Calculations on TeSe4 in Cc with r²SCAN and r²SCAN+rVV10 yield a largest Pockels coefficient of 31.1 pm/V, a largest n3r of 1746 pm/V and a largest n3r over the permittivity along the field of 74.0 pm/V.
With HSE12s, we obtain for BaSrSnGe in Amm2 a density of states within about 0.2 eV of the Fermi level of 0.279 states/eV per atom and a mean Fermi velocity of 4.339 10⁵ m/s.
With r2SCAN, we obtain for CuGe2SiAs4 in Fmm2 an interband ε2 (3 eV) of 15 and an interband ε2 (5 eV) of 12.
Calculations on Rh3InBi2 in P6/mmm with rev-vdW-DF2 yield a volume of 21 Å³ per atom.
With r2SCAN, we obtain for PtGaO4 in I41md a shear modulus of 91.5 GPa, a Young's modulus of 243 GPa, a Poisson ratio of 0.33, a density of 8.74 g/cm³, a hydrostatic bulk modulus of 231 GPa and a universal anisotropy index of 2.5.
With r²SCAN shifted to the HSE06 gap + SOC, we obtain for PbAlF5 in I4/m an onset of direct absorption at 1 per μm of 6.39 eV, a theoretical onset above band gap of 0.10 eV, an onset of direct absorption at 10 per μm of 6.55 eV, a direct absorption at 589 nm of 0.00 per μm and an efficiency of an ideal solar cell 0.5 μm thick by direct absorption of 0.0 %.
Calculations on TaW3CN3 in P3m1 with PBEsol yield a lowest optical phonon at the zone centre (negative if imaginary) of 38.59 cm⁻¹.
With r2SCAN, we obtain for NbPt9Cu2 in P4/mmm a unscreened plasma energy of free electrons of 4.31 eV, a least unscreened plasma energy over polarisations of 3.73 eV, a plasmonic quality −ε1/ε2 at 633 nm of 0.34, a sunlight absorbed by an opaque piece of 31 %, a daylight through a 10 nm film of 13 % and a width of hyperbolic range of 0.00 eV.
With r²SCAN+rVV10, we obtain for C13H15CuN3O5 in Pc an elastic constant (C11) of 29.6 GPa, an elastic constant (C12) of 9.6 GPa, an elastic constant (C13) of 24.6 GPa, an elastic constant (C22) of 22.2 GPa, an elastic constant (C23) of 8.5 GPa and an elastic constant (C33) of 36.8 GPa.
With rev-vdW-DF2, we obtain for fluorite-type SrCl2 in Fm-3m (-0.8% uniaxial strain along [110]) a volume of 29 Å³ per atom. When unstrained SrCl2 (Fm-3m) is measured, the volume is 28.23 Å³/atom (diffraction).
With r²SCAN+rVV10, we obtain for LaYSiS5 in P4/nmm a volume of 21 Å³ per atom.
Calculations on the point defect Ge_In in zincblende InP in F-43m with HSE06 yield a transition level below conduction band (+1/0) of 0.00 eV.
With r2SCAN, we obtain for CuMnGeS4 in Imma a mean phonon frequency (Cu) of 130 cm-1, a mean phonon frequency (Mn) of 201 cm-1, a mean phonon frequency (Ge) of 155 cm-1 and a mean phonon frequency (S) of 244 cm-1.
With PBEsol, we obtain for Lu2IrCo in P4/mmm (on the lattice of Sc2IrCo) (remark: doubtful) a spin polarisation near the Fermi level of 20.48 % and a largest spin moment on one atom of 0.329 μB.
Calculations on Si0.4375Ge0.5Sn0.0625/SiGe (Ge fraction 0.84375), coherently strained to (001)-oriented Si0.25Ge0.75 with HSE06 + SOC yield an electron barrier from the first layer into the second of 0.162 eV, a hole barrier from the first layer into the second of -0.139 eV, a theoretical first layer's gap of 0.875 eV and a theoretical second layer's gap of 0.899 eV.
Calculations on Mg3WN3 in Cmcm with r²SCAN + SOC (remark: The undoped crystal's own electrons and holes change the coefficient by 10 μV/K or more up to 10²⁰ per cm³ at 300 K, up to 10²⁰ at 600 K and up to 10²¹ at 900 K, and the second set's often at heavier doping and lower temperature too. Those values, of which some even have their sign reversed, hang on the overlap, and on giving electrons and holes the same relaxation time. r2SCAN can close a real gap) yield a undoped Seebeck coefficient (c, 300 K) of 2 μV/K, a undoped Seebeck coefficient (c, 600 K) of -3 μV/K and a undoped Seebeck coefficient (c, 900 K) of -6 μV/K.